Calculations on BaNi2(AsO4)2 (space group R-3, #148) with r2SCAN+U yield a vibrational entropy (50 K) of 21 J/(mol K), a vibrational entropy (100 K) of 72 J/(mol K), a vibrational entropy (200 K) of 176 J/(mol K), a vibrational entropy (298 K) of 263 J/(mol K), a vibrational entropy (600 K) of 454 J/(mol K) and a vibrational entropy (1000 K) of 610 J/(mol K).
With r2SCAN+rVV10, we obtain for Hg2As3Br (space group C2/c, #15) a vibrational entropy (50 K) of 58.8 J/(mol K), a vibrational entropy (100 K) of 123.0 J/(mol K), a vibrational entropy (200 K) of 210.6 J/(mol K), a vibrational entropy (298 K) of 266.4 J/(mol K), a vibrational entropy (600 K) of 369.0 J/(mol K) and a vibrational entropy (1000 K) of 444.6 J/(mol K).
Calculations on β-zirconium oxide phosphate (Zr2O(PO4)2) with r2SCAN yield a vibrational entropy (50 K) of 10 J/(mol K), a vibrational entropy (100 K) of 48 J/(mol K), a vibrational entropy (200 K) of 135 J/(mol K), a vibrational entropy (298 K) of 212 J/(mol K), a vibrational entropy (600 K) of 387 J/(mol K) and a vibrational entropy (1000 K) of 538 J/(mol K).
Calculations on Ca3Cr2Si3O12 (space group Ia-3d) with r2SCAN+U yield a vibrational entropy (50 K) of 6 J/(mol K), a vibrational entropy (100 K) of 42 J/(mol K), a vibrational entropy (200 K) of 160 J/(mol K), a vibrational entropy (298 K) of 278 J/(mol K), a vibrational entropy (600 K) of 556 J/(mol K) and a vibrational entropy (1000 K) of 792 J/(mol K). Experimentally, it has a standard entropy of 320.8 J/(mol K) (298.15 K, heat capacity measured from 2 to 400 K).
Calculations on BaGe3 (space group P63/mmc, #194) with r2SCAN yield a vibrational entropy (50 K) of 30.0 J/(mol K), a vibrational entropy (100 K) of 75.6 J/(mol K), a vibrational entropy (200 K) of 136.4 J/(mol K), a vibrational entropy (298 K) of 174.8 J/(mol K), a vibrational entropy (600 K) of 243.2 J/(mol K) and a vibrational entropy (1000 K) of 294.0 J/(mol K).
Calculations on K2SiAs2 (space group Ibam, #72) with r2SCAN+rVV10 yield a vibrational entropy (50 K) of 26.0 J/(mol K), a vibrational entropy (100 K) of 72.0 J/(mol K), a vibrational entropy (200 K) of 138.5 J/(mol K), a vibrational entropy (298 K) of 183.5 J/(mol K), a vibrational entropy (600 K) of 267.5 J/(mol K) and a vibrational entropy (1000 K) of 330.5 J/(mol K).
With r2SCAN, we obtain for α-NaCuPO4 a vibrational entropy (50 K) of 9.1 J/(mol K), a vibrational entropy (100 K) of 35.0 J/(mol K), a vibrational entropy (200 K) of 88.9 J/(mol K), a vibrational entropy (298 K) of 133.0 J/(mol K), a vibrational entropy (600 K) of 231.0 J/(mol K) and a vibrational entropy (1000 K) of 313.6 J/(mol K).
Calculations on sodium metasilicate (Na2SiO3) (space group Cmc21, #36) with r2SCAN yield a vibrational entropy (50 K) of 5.4 J/(mol K), a vibrational entropy (100 K) of 25.2 J/(mol K), a vibrational entropy (200 K) of 72.0 J/(mol K), a vibrational entropy (298 K) of 111.6 J/(mol K), a vibrational entropy (600 K) of 197.4 J/(mol K) and a vibrational entropy (1000 K) of 268.8 J/(mol K). Experimentally, Na2SiO3 (Cmc21) has a standard entropy of 114 J/(mol K) (rhombic, 298 K).
Calculations on AgCoS2 (space group P63/mmc, #194) with r2SCAN yield a vibrational entropy (50 K) of 16.4 J/(mol K), a vibrational entropy (100 K) of 38.0 J/(mol K), a vibrational entropy (200 K) of 79.2 J/(mol K), a vibrational entropy (298 K) of 111.6 J/(mol K), a vibrational entropy (600 K) of 176.4 J/(mol K) and a vibrational entropy (1000 K) of 226.4 J/(mol K).
With r2SCAN+rVV10, we obtain for Ag3(CO3)2 (space group P-1, #2) a vibrational entropy (50 K) of 43 J/(mol K), a vibrational entropy (100 K) of 102 J/(mol K), a vibrational entropy (200 K) of 198 J/(mol K), a vibrational entropy (298 K) of 267 J/(mol K), a vibrational entropy (600 K) of 415 J/(mol K) and a vibrational entropy (1000 K) of 540 J/(mol K).
Calculations on DySnGe (space group Cmcm, #63) with r2SCAN yield a vibrational entropy (50 K) of 17.4 J/(mol K), a vibrational entropy (100 K) of 49.8 J/(mol K), a vibrational entropy (200 K) of 95.1 J/(mol K), a vibrational entropy (298 K) of 123.6 J/(mol K), a vibrational entropy (600 K) of 175.2 J/(mol K) and a vibrational entropy (1000 K) of 213.3 J/(mol K).
With r2SCAN+U, we obtain for Ca3NiMnO6 (space group R-3c, #167) a vibrational entropy (50 K) of 7 J/(mol K), a vibrational entropy (100 K) of 40 J/(mol K), a vibrational entropy (200 K) of 129 J/(mol K), a vibrational entropy (298 K) of 208 J/(mol K), a vibrational entropy (600 K) of 376 J/(mol K) and a vibrational entropy (1000 K) of 512 J/(mol K).